Calculated properties

When cubic BaSnO3 in Pm-3m is calculated with HISS, the volume is 13.8 Å³/atom. As measured, it has a volume of 13.87 Å³/atom (diffraction).